Computed values

[PBEsol] tetragonal Pd2AgSn [P4/mmm, no. 123]: volume = 16.4 Å³ per atom
[GFN1-xTB (tight binding)] B5N3PAs [Imm2]: lowest optical phonon at the zone centre (negative if imaginary) = 169.1 cm⁻¹
[r2SCAN+rVV10] tetragonal Sr3NbO5 [P4/mmm, no. 123]: energy of formation = -3.05 eV per atom
[PBEsol] Mg2Zn2S3Te [R3m]: volume = 23.1 Å³ per atom
[r2SCAN+U] triclinic Mn3CrO6 [P1, no. 1]: hydrostatic bulk modulus = 187 GPa
[r2SCAN+rVV10] TaWTeSe3 [Pm]: hole density of states mass = 5.5 m_e, effective density of valence states at 300 K = 3.2e+20 per cm³, distance to the next valence band of its spin = 0.16 eV
[HSE06 + spin-orbit coupling] rhombohedral potassium metathioborate [R-3c, no. 167], negative charge carriers (e⁻): Seebeck coefficient at 300 K (doping 1e+18 per cm³) = -721 μV/K, Seebeck coefficient at 300 K (doping 1e+19 per cm³) = -522 μV/K, Seebeck coefficient at 300 K (doping 1e+20 per cm³) = -324 μV/K, Seebeck coefficient at 300 K (doping 1e+21 per cm³) = -123 μV/K
[r2SCAN] tetragonal YCoRuGa2 [I-4m2, no. 119]: quadrupole coupling size (Ga) = 22.1 MHz, highest NQR line (Ga) = 12.6 MHz
[r2SCAN] AuAg3 [I4/mmm], -3% biaxial strain in the (001) plane: computed band gap = 0.00 eV
[r2SCAN+U and HSE06] rhombohedral Bi2NiAlO6 [R3, no. 146]: electronic permittivity = 7.45, ionic permittivity = 23.3, refractive index = 2.73, birefringence = 0.384, reflectance below the gap = 0.215, electronic polarisability = 19.2 Å³ per formula unit
[r2SCANh] cubic double perovskite barium zinc tungstate: volume = 13.3 Å³ per atom [measured: volume = 13.37 Å³/atom (diffraction)]
[r2SCAN] tetragonal ErTiSi [P4/nmm, no. 129]: elastic constant (C11) = 152 GPa, elastic constant (C12) = 90.2 GPa, elastic constant (C13) = 52.0 GPa, elastic constant (C33) = 194 GPa, elastic constant (C44) = 65.0 GPa, elastic constant (C66) = 101 GPa
[r2SCAN+rVV10] AgInBr5 [C2/c]: energy of formation = -0.63 eV per atom
[r2SCAN] monoclinic Zn4MnS5 [Cm, no. 8]: elastic constant (C46) = 9.4 GPa
[r2SCAN] hexagonal ErMgAu [P-62m, no. 189], V_{Mg}⁰, Mg-rich: defect formation energy = 1.55 eV
[r2SCAN] Sr2LaTaO6 [C2/m]: elastic constant (C44) = 70.8 GPa, elastic constant (C55) = 64.8 GPa, elastic constant (C66) = 19.7 GPa, elastic constant (C15) = 6.1 GPa, elastic constant (C25) = -11.2 GPa, elastic constant (C35) = -22.4 GPa
[r2SCAN+rVV10 with HSE06 band edges] monoclinic Mg2CdSe3 [Cc, no. 9], Se_{i}: zero phonon line (electron capture at charge +1) = 2.25 eV, relaxation energy (electron capture at charge +1) = 0.37 eV, mean phonon energy (electron capture at charge +1) = 28 meV, lower bound on the Huang Rhys factor (electron capture at charge +1) = 13.3, classical barrier to nonradiative capture (electron capture at charge +1) = 2.37 eV, emission peak if radiative (electron capture at charge +1) = 1.88 eV
[r2SCAN] monoclinic Ba2ZnV2O8 [P2_1/c, no. 14]: distance to the next valence band = 0.00 eV
[r2SCAN+rVV10] tetragonal LAH [I4_1/a, no. 88]: nearest neighbours (Al–H) = 1.64 Å, nearest neighbours (Li–H) = 2.04 Å
[HSE06] tetragonal Sr2PtN2 [I4/mmm, no. 139]: electronic permittivity = 7.20, refractive index = 2.68, birefringence = 0.798, reflectance below the gap = 0.209, electronic polarisability = 15.3 Å³ per formula unit
[r2SCAN] orthorhombic Sr3In9Ga2 [Immm, no. 71]: resistivity times mean free path along worst axis = 28.7 ×10⁻¹⁶ Ω m²
[r2SCAN+rVV10] rhombohedral Rb4NpPu3Te8 [R-3m, no. 166]: energy above hull = 0.0 meV/atom, cohesive energy = 3.92 eV/atom, density = 6.27 g/cm³
[r2SCAN] Sr2Ti6O11N2 [Cm]: energy of formation = -3.06 eV per atom
[r2SCAN] Mo3Si on ZnTe(001): interface energy = 1.93 J/m²
[r2SCAN] rhombohedral FeGa [R-3m, no. 166]: interband ε2 (3 eV) = 13, interband ε2 (5 eV) = 13
[r2SCAN] tetragonal K2MgH2F2 [I4/mmm, no. 139]: electron mass (in the ab plane) = 0.59 m_e, electron mass (along c) = 0.49 m_e
[HSE06] Ag2CdGeS4 [Pmn21], Cd on Ag's site (remark: further charges may be stable): transition level above valence band (+1/0) = 1.73 eV, transition level below conduction band (+1/0) = 0.03 eV
[r2SCAN] wurtz-stannite Cu2FeSiS4, at 600 K: lattice thermal conductivity (a) = 2.7 W/(m K), lattice thermal conductivity (b) = 2.6 W/(m K), lattice thermal conductivity (c) = 3.0 W/(m K)
[r2SCAN] tetragonal SrMnRhP2 [I-4m2, no. 119]: mean spins with what they induce (Mn) = 2.93 μB
[r2SCAN+U+rVV10 and HSE06] rhombohedral K4MnBr6 [R-3c, no. 167]: static permittivity = 6.1
[r2SCAN] tetragonal TbRu2Si2 [I4/mmm, no. 139]: states at the Fermi level per eV per atom of its element (Tb 5d) = 0.53, states at the Fermi level per eV per atom of its element (Ru 4d) = 0.48, states at the Fermi level per eV per atom of its element (Si 3p) = 0.17
[r2SCAN+rVV10 shifted to the HSE06 gap] rhombohedral CsRhTe2 [R-3m, no. 166]: refractive index at long wavelengths = 3.53, electronic permittivity = 12.5, refractive index at 589 nm = 3.85, birefringence at long wavelengths = 0.779, birefringence at 589 nm = 0.823, onset of direct absorption at 1 per μm = 1.21 eV